compound & space group & case & functional & computed band gap Eg [eV] & observed \\
\hline
layered lithium cobaltate & - & 6 GPa & GW (G₀W₀@PBEsol) & 1.95 & - \\
PtTe (platinum telluride) & R-3m, no. 166 & (11-20) surface, 4.0 Å thick film & PW91 & 0.00 & bulk PtTe (R-3m): band gap = 0 eV (a metal, no gap) \\
monoclinic sodium azide & - & - & DFT-HSE06 & 5.43 & - \\
CaCN3H3 & P-6 & - & r2SCAN+rVV10 & 3.60 & - \\
MoP & P-6m2 & at 2 GPa & DFT-r2SCAN & 0.00 & MoP (P-6m2) at ambient pressure: band gap = 0 eV (a metal, no gap) \\
Rb2NiCl6 (rubidium nickel chloride) & Fm-3m, no. 225 & - & DD-r2SCANH with spin-orbit coupling & 2.40 & - \\
LiScTe2 (lithium scandium telluride) & P-3m1, no. 164 & - & DFT-HSE06 & 1.22 & - \\
BaCaMgO6Te & F-43m, no. 216 & using the BaSrMgTeO6 cell parameters & HSE06@PBE & 3.99 & - \\